{"formula": "BSCCO-2212 (Bi2212)", "sg": "I4/mmm, tetragonal", "xc": "r²SCAN+rVV10", "modulus of the Cu atomic spin moment with SO coupling [Bohr magnetons]": 0.28}
{"formula": "wurtz-stannite MgCu2SiSe4", "xc": "r²SCAN shifted to the HSE06 gap", "RI (long-wavelength limit)": 2.55, "optical dielectric constant": 6.53, "589 nm refractive index": 2.80, "long-wavelength birefringence": 0.074, "Δn at 589 nm": 0.062, "threshold energy for direct absorption of 1 per micrometer [eV]": 2.30}
{"formula": "Sn2Ga3Fe5", "sg": "Cmcm, orthorhombic", "xc": "r2SCAN", "theoretical electronic band gap E_g with SOC included [eV]": 0.00}
{"formula": "BaAl2Ge2", "sg": "Pnma", "xc": "r2SCAN", "electric field gradient V_zz at Ba [×10²¹ V/m²]": -3.87, "Ba quadrupolar asymmetry parameter η_Q": 0.63, "magnitude of the Ba quadrupole coupling constant [MHz]": 22.1, "highest-frequency Ba NQR line [MHz]": 11.8}
{"formula": "GaCa2GeP", "sg": "P2_1/m, monoclinic", "case": "mobile electrons", "xc": "r²SCAN + spin-orbit coupling", "remark": "The undoped crystal's own electrons and holes change the coefficient by 10 μV/K or more up to 10¹⁹ per cm³ at 300 K, up to 10²⁰ at 600 K and up to 10²⁰ at 900 K, and the second set's often at heavier doping and lower temperature too. Those values, of which some even have their sign reversed, hang on the gap, and on giving electrons and holes the same relaxation time. r2SCAN usually makes a gap too narrow. HSE06 gives these bands a gap of 0.34 eV", "Seebeck coefficient at room temperature and a carrier concentration of 1e+19 cm⁻³ [μV/K]": -218, "Seebeck coefficient at room temperature and a carrier concentration of 1e+20 cm⁻³ [μV/K]": -173, "Seebeck coefficient at room temperature and a carrier concentration of 1e+21 cm⁻³ [μV/K]": -50}
{"formula": "AlCdCuTe3", "sg": "Cm, monoclinic", "case": "cadmium on the copper site, in the growth limit that most favours this defect", "xc": "r²SCAN+rVV10 with HSE06 band edges", "defect formation energy ΔH_D,q (q = +1, E_F = E_V) [eV]": -0.10, "defect formation energy ΔH_D,q (q = 0, E_F = E_V) [eV]": 1.39, "defect formation energy ΔH_D,q (q = -1, E_F = E_V) [eV]": 3.19}
{"formula": "AlBaCl5", "sg": "C2/c, monoclinic", "xc": "HSE06", "theoretical band gap E_g [eV]": 6.06}
{"formula": "dimolybdenum boride", "sg": "P-31m, trigonal", "observed": "Mo2B (I4/mcm): bulk modulus 310 GPa (powder, XRD in a diamond anvil cell to 40 GPa)", "xc": "PET-MAD-S 1.6 (machine-learned potential)", "bulk modulus [GPa]": 251}
{"formula": "stannous sulfide", "sg": "P2_13, cubic", "observed": "SnS (Pnma): shear modulus 23.11 GPa (polycrystal, 97% dense, ultrasonic speeds), Young's modulus 39.6 GPa (ultrasonic pulse echo)", "xc": "r²SCAN+rVV10", "modulus of elasticity in shear [GPa]": 8, "Young's modulus [GPa]": 22}
{"formula": "AuFe4Zr", "sg": "F-43m, cubic", "xc": "r2SCAN", "net magnetic moment μ [μB per atom]": 1.53}
{"formula": "LiTlCl4", "sg": "C2/m", "xc": "r²SCAN+rVV10", "cell volume per atom [Å³ per atom]": 23.8}
{"formula": "TaTlOBr2Cl2", "sg": "C2, monoclinic", "xc": "r²SCAN+rVV10", "monolayer EA [eV]": 5.00, "layer thickness between outermost atomic planes [Å]": 3.71, "repeat distance per layer in the bulk [Å]": 5.99, "min. interlayer contact length [Å]": 3.68}
{"formula": "Hf4Rh2In5", "sg": "P2/m", "xc": "r2SCAN", "minimum hafnium–rhodium bond distance d_min [Å]": 2.66, "minimum rhodium–indium bond distance d_min [Å]": 2.84, "distance between nearest indium atoms [Å]": 2.99}
{"formula": "GaAgY2", "sg": "Fm-3m, cubic", "xc": "r2SCAN", "minimum yttrium–silver bond distance d_min [Å]": 3.12, "minimum yttrium–gallium bond distance d_min [Å]": 3.12}
{"formula": "MgCd5S4Te2", "sg": "P3m1, trigonal", "xc": "PBEsol", "elastic stiffness coefficient c44 [GPa]": 12.97, "ν_H": 0.367, "speed of sound (longitudinal, polycrystalline) [km s⁻¹]": 3.798, "polycrystalline shear wave velocity [km s⁻¹]": 1.740, "Debye temperature from elastic constants [K]": 194.0}
{"formula": "FeTaY", "sg": "P4/nmm, tetragonal", "xc": "r2SCAN", "DOS(E_F) [per eV per atom]": 0.77}